Computed values

## Cd2Ge2AsP3 in C2
AMSET without the carriers' screening of phonons (r2SCAN's bands fitted to HSE06's, with spin-orbit coupling) results
POP share of the total electron scattering rate at 300 K (pure crystal): 93 %
thermoelectric power factor (PF) anisotropy ratio, best/worst axis, with electron doping optimised for the best axis (AMSET, T = 300 K): 1.1
AMSET-calculated best-axis power factor (PF) at 300 K, maximized over electron concentration: 8.9 μW/(cm K²)
electrical conductivity at an electron concentration of 10¹⁹ cm⁻³ and 300 K (AMSET): 1207 S/cm
AMSET-calculated mobility at 300 K for an electron concentration of 10¹⁹ cm⁻³: 753 cm2/V·s

## rhombohedral ordered K0.5Na0.5SnBr3 in R3
PET-OMat-S (machine-learned potential) results
volume per atom: 37.4 Å³/atom

## tetragonal Ni3RhAl4 in P4/mmm
r²SCAN results
elastic stiffness constant C11: 271 GPa
elastic stiffness constant C12: 144 GPa
elastic stiffness constant C13: 146 GPa
elastic stiffness constant C33: 263 GPa
elastic stiffness constant C44: 131 GPa
elastic stiffness constant C66: 129 GPa

## trigonal Cs2LiAlCl6 in P-3m1
r2SCAN+rVV10 results
shortest Al–Cl bond length: 2.34 Å
shortest Li–Cl bond length: 2.49 Å
shortest Cs–Cl bond length: 3.56 Å

## monoclinic CrTa4ZrB6 in P2/m
PBEsol results
density of states N(E) averaged over approximately EF ± 0.4 eV: 0.289 states/eV per atom
shear modulus (VRH average): 153.2 GPa
isotropic Young's modulus in the Voigt–Reuss–Hill (VRH) scheme: 380.1 GPa
ν_VRH: 0.240
longitudinal sound speed in the polycrystalline material: 6.375 km s⁻¹
transverse elastic wave velocity in the polycrystal: 3.727 km s⁻¹

## orthorhombic ruthenium sesquioxide in Immm
vdW-DF3-opt2 results
density of states N(E) averaged over approximately EF ± 0.2 eV: 0.842 states/eV per atom

## tetragonal germanium(IV) fluoride in I4/mmm
r2SCAN+rVV10 results
calculated min. direct gap: 5.14 eV

## InxGa1−xAs (x = 0.5)/InxGa1−xP (x = 0.9375) heterojunction (substrate: In0.9375Ga0.0625P(001))
HSE06 + spin-orbit coupling results
conduction band offset (In0.9375Ga0.0625P relative to In0.5Ga0.5As): 0.283 eV
valence band offset (In0.5Ga0.5As relative to In0.9375Ga0.0625P): 0.442 eV
calculated bandgap of In0.5Ga0.5As: 0.687 eV
calculated bandgap of In0.9375Ga0.0625P: 1.41 eV

## tetragonal TiNbAu in P4/nmm, +2.4% uniaxial strain along [100], other dimensions held
r²SCAN results
lowest Γ-point phonon frequency excluding acoustic modes (imaginary reported as negative): 77.72 cm⁻¹

## orthorhombic titanium oxybromide in Pmmn
r2SCAN+U+rVV10 shifted to the HSE06 gap results
index of refraction for a-polarized light (589 nm): 2.15
index of refraction along b at a wavelength of 589 nm: 2.11
index of refraction along c at a wavelength of 589 nm: 2.10

## triclinic Fe6OF11 in P1
r2SCAN+U results
density-of-states mass of conduction electrons: 21 m_e
electron effective density of states (Nc) at 300 K: 2.4e+21 per cm³
CB1–CB2 separation within the CBM spin channel: 0.08 eV
opposite-spin CB edge relative to the overall CB minimum: 1.68 eV
hole density-of-states effective mass: 25 m_e
valence-band effective DOS at 300 K: 3.2e+21 per cm³

## AuCu3-type YbIn3
RPBE results
volume per atom: 26.7 Å³/atom
experiment: volume = 24.60 Å³/atom (diffraction)

## tetragonal Sr3Hg2 in P4/mbm
r²SCAN results
DOS at the Fermi level: 0.80 per eV per atom

## monoclinic Mg2Te3O8 in C2/c
r²SCAN results
1D u_rms(Mg) at 0 K: 0.052 Å
1D u_rms(Te) at 0 K: 0.034 Å
1D u_rms(O) at 0 K: 0.059 Å

## CrAl5 in R-3c
r²SCAN results
E_form: -0.08 eV atom⁻¹

## monoclinic In2Se2S in C2/m
r2SCAN+rVV10 results
In 5s electron count per atom (filled states): 1.0
VBM-referenced center of mass of the occupied In 5s partial DOS: -5.61 eV
In 5p electron count per atom (filled states): 1.5
Se 4p electron count per atom (filled states): 4.5
VBM-referenced center of mass of the occupied Se 4p partial DOS: -1.83 eV
S 3p electron count per atom (filled states): 4.7

## triclinic Ag10Si4O13 in P-1, As_Si, site 2i at 0.07 0.97 0.25
HSE06 results
(+1/0) defect level above the top of the valence band: 1.58 eV
(+1/0) defect level below the bottom of the conduction band: 0.05 eV

## tetragonal LaGdOs2P2O2 in P4mm
r²SCAN results
absolute local spin moment on Gd including SOC: 6.82 μB

## Ag3Mg2(PO4)3 in C2/c
r²SCAN results
average Ag Bader charge: 0.96 e
average Mg Bader charge: 1.78 e
average P Bader charge: 3.87 e
average O Bader charge: -1.50 e

## monoclinic Cs3UBr6 in P2_1/c
r2SCAN+U results
on-site magnetic moment m_U: 2.79 μB

## Co2MnSn in Fm-3m
PBEsol results
E_form: -0.08 eV atom⁻¹
experiment: formation enthalpy = -62.41 kJ/mol (powder, 298 K, high-temperature direct synthesis calorimetry)

## B20 nickel monosilicide, at 300 K
r²SCAN results
remark: metallic, and in good metals electrons carry most of the heat; the lattice part leaves out scattering by electrons, so may be too high
electronic thermal conductivity from the Wiedemann–Franz law at 300 K: 21 W/(m K)
κ_lat: 3.5 W/(m K)
isotopically pure lattice thermal conductivity: 3.5 W/(m K)
lattice thermal conductivity κL for 100 nm grains: 2.9 W/(m K)
lattice contribution to the thermal diffusivity: 1.0 mm²/s
constant-volume heat capacity: 3.31 MJ/(m³ K)
heat-capacity-weighted anharmonic phonon linewidth as a percentage of frequency: 3.0

## RbErZnTe3 in Cmcm
r2SCAN+rVV10 results
shortest Zn–Te bond length: 2.63 Å
shortest Er–Te bond length: 3.05 Å
shortest Rb–Te bond length: 3.65 Å

## amorphous Ge9Se91
r2SCAN+rVV10 results
remark: a learned potential made the glass; this method failed its lab check; its conductivities tend to be low
Allen-Feldman thermal conductivity at 300 K: 0.128 W/(m K)
coefficient of thermal diffusivity at 300 K: 0.101 mm²/s